Simulation summary

r²SCAN with HSE06 band edges run on Sc₂Ni₂O₇ (No. 227), C-on-O substitution, site 48f at 0.34 0.12 0.12, in equilibrium with the phases into which the crystal would decompose (remark: further charges may be stable) finished: formation energy with the Fermi level at midgap = 4.98 eV
r2SCAN meta-GGA run on Zn₂AuCa₂As₃ (No. 194) finished: density of states at the Fermi level = 0.029 per eV per atom
r2SCAN meta-GGA run on GaZnScGe (No. 47) finished: partial DOS of Sc 3d states at EF per eV and Sc atom = 0.62, partial DOS of Zn 3d states at EF per eV and Zn atom = 0.013, partial DOS of Ga 4s states at EF per eV and Ga atom = 0.074, partial DOS of Ga 4p states at EF per eV and Ga atom = 0.36, partial DOS of Ge 4s states at EF per eV and Ge atom = 0.079, partial DOS of Ge 4p states at EF per eV and Ge atom = 0.25
r2SCAN meta-GGA run on CoHf₂Ge₂ (No. 127), (100) surface, 9.3 Å film finished: work function φ = 3.85 eV
r2SCAN meta-GGA run on wurtzite-derived magnesium germanium nitride finished: r2SCAN full-QHA average linear CTE at room temperature = 4.3 10⁻⁶/K, proportion of the positive part of the thermal expansion coefficient α at room temperature cancelled by phonons with Grüneisen parameter γ < 0, from the r2SCAN functional = 4 %
G0W0 with spin-orbit coupling run on Mg₄Bi₂O₉ (No. 165) finished: calculated energy gap = 3.36 eV
r²SCAN with HSE06 band edges run on Mg3Al2Si3O12 (Ia-3d), Be on Al's site, in the growth that favours it most (remark: further charges may be stable) finished: formation energy at the VBM for charge state 0 = 3.38 eV, formation energy at the VBM for charge state -1 = 5.07 eV
r2SCAN meta-GGA run on Al0.933Sc0.067N (P63mc), random alloy finished: ΔE_mix = 31.2 meV/atom, regular solution parameter Ω = 1.003 eV per shared site, density ρ = 3.29 g/cm³, excess volume over the linear Vegard interpolation between end members = 0.3 %
r²SCAN with HSE06 band edges run on scandium carbodiimide (No. 167), Li at an interstitial site (remark: further charges may be stable) finished: number of singly occupied orbitals in the +1 charge state = 0.00, number of singly occupied orbitals in the 0 charge state = 1
r2SCAN meta-GGA run on scandium oxide fluoride (No. 14) finished: 44 component of the elastic stiffness tensor in Voigt notation = 73.7 GPa, 55 component of the elastic stiffness tensor in Voigt notation = 39.5 GPa, 66 component of the elastic stiffness tensor in Voigt notation = 59.2 GPa, 15 component of the elastic stiffness tensor in Voigt notation = -11.9 GPa, 25 component of the elastic stiffness tensor in Voigt notation = -4.8 GPa, 35 component of the elastic stiffness tensor in Voigt notation = -41.7 GPa
r2SCAN meta-GGA run on BeHgSe₂ (No. 33) finished: maximum thickness-shear electromechanical coupling coefficient k² = 0.8 %, max. e31,f (clamped film) = 0.23 C/m2, highest figure of merit for piezoelectric energy harvesting = 0.42 GPa
r2SCAN meta-GGA run on CuNiBaAs₂ (No. 119) finished: occupation n_5p per Ba atom = 6.0, Ba 5p-band center vs. EF (occupied states) = -13.66 eV, occupation n_3d per Ni atom = 8.9, Ni 3d-band center vs. EF (occupied states) = -1.92 eV, occupation n_3d per Cu atom = 9.7, Cu 3d-band center vs. EF (occupied states) = -3.39 eV
r²SCAN+rVV10 run on CdK₂RbCl₅ (No. 71) finished: ΔHf = -2.00 eV atom⁻¹
r²SCAN+rVV10 run on TeSe₂ (No. 166) finished: electron DOS mass mde = 0.099 m0, conduction band effective density of states Nc at room temperature = 7.8e+17 cm^-3, splitting between the lowest and second-lowest conduction bands = 0.92 eV, effective mass of a hole (m*h) = 0.60 m0, valence band DOS mass = 2.4 m0, Nv at room temperature = 9.5e+19 cm^-3
optB86b-vdW run on PtGd (No. 62) finished: volume = 22.4 Å³ per atom [experimental value: volume = 22.25 Å³/atom (diffraction)]
r²SCAN+rVV10 run on tetragonal ZnSnAs₂(110)/cubic GaAs(110) interface finished: ideal work of separation = 1.63 J m-2, shortest distance across the interface = 2.42 Å, interfacial dipole shift = -0.0188 eV